First-principles data

- orthorhombic AlIrRhY$_{2}$ [Imm2, no. 44]: r²SCAN λ$_{e}$-ph 0.52, partial λ of the lowest three phonon branches relative to λ$_{tot}$ 30 %, T$_{c}$ 1.2 K, T$_{c}$ (anisotropic) 1.7 K, McMillan superconducting critical temperature 1.4 K, Allen–Dynes T$_{c}$ 1.4 K
- monoclinic As$_{4}$Nb$_{7}$ [C2/m, no. 12]: GGA-PBEsol λ$_{e}$-ph 0.58, partial λ of the lowest three phonon branches relative to λ$_{tot}$ 11 %, T$_{c}$ 2.6 K, T$_{c}$ (anisotropic) 2.7 K, McMillan superconducting critical temperature 2.8 K, Allen–Dynes T$_{c}$ 2.9 K
- tetragonal Nb$_{2}$SnTa [P4$_{2}$/mmc, no. 131]: r²SCAN λ$_{e}$-ph 1.40, partial λ of the lowest three phonon branches relative to λ$_{tot}$ 32 %, T$_{c}$ 14 K, T$_{c}$ (anisotropic) 15 K, McMillan superconducting critical temperature 14 K, Allen–Dynes T$_{c}$ 15 K; vs measured: Nb2SnTa (Pm-3n): superconducting temperature = 16.4 K
- Y3Rh2AgIn3 [P-62m]: r²SCAN λ$_{e}$-ph 0.44, partial λ of the lowest three phonon branches relative to λ$_{tot}$ 25 %, T$_{c}$ 0.40 K, T$_{c}$ (anisotropic) 0.39 K, McMillan superconducting critical temperature 0.46 K, Allen–Dynes T$_{c}$ 0.47 K
- trigonal C$_{2}$Hf$_{3}$N [P$\bar{3}$m1, no. 164]: PBEsol+SOC λ$_{e}$-ph 0.28, partial λ of the lowest three phonon branches relative to λ$_{tot}$ 13 %, T$_{c}$ 0.00 K, T$_{c}$ (anisotropic) 0.00 K, electronic specific heat coefficient γ including electron-phonon enhancement 2.9 mJ/(K² mol of formula units), N_↑(E$_{F}$) + N_↓(E$_{F}$) 0.16 per eV per atom
- NaZn13-type Co$_{13}$La: GGA-PBEsol electron-phonon mass enhancement parameter λ of minority-spin carriers 1.16, minority-spin transport electron-phonon coupling constant 1.15
- orthorhombic Ir$_{2}$Si [Pnma, no. 62]: r²SCAN λ$_{e}$-ph 0.47, partial λ of the lowest three phonon branches relative to λ$_{tot}$ 15 %, T$_{c}$ 0.82 K, T$_{c}$ (anisotropic) 0.92 K, McMillan superconducting critical temperature 0.92 K, Allen–Dynes T$_{c}$ 0.93 K
- rhombohedral Mo$_{2}$Nb$_{3}$Ta$_{2}$ [R$\bar{3}$m, no. 166]: r²SCAN λ$_{e}$-ph 0.66, partial λ of the lowest three phonon branches relative to λ$_{tot}$ 28 %, T$_{c}$ 3.8 K, T$_{c}$ (anisotropic) 4.1 K, McMillan superconducting critical temperature 4.2 K, Allen–Dynes T$_{c}$ 4.3 K
- orthorhombic La$_{3}$Pd$_{4}$Si$_{4}$ [Immm, no. 71]: r²SCAN λ$_{e}$-ph 0.73, partial λ of the lowest three phonon branches relative to λ$_{tot}$ 22 %, T$_{c}$ 4.1 K, T$_{c}$ (anisotropic) 4.6 K, McMillan superconducting critical temperature 4.5 K, Allen–Dynes T$_{c}$ 4.7 K; vs measured: electron–phonon coupling constant = 0.52 (polycrystal, by McMillan's formula, McMillan formula with mu* = 0.13), superconducting temperature = 2.15 K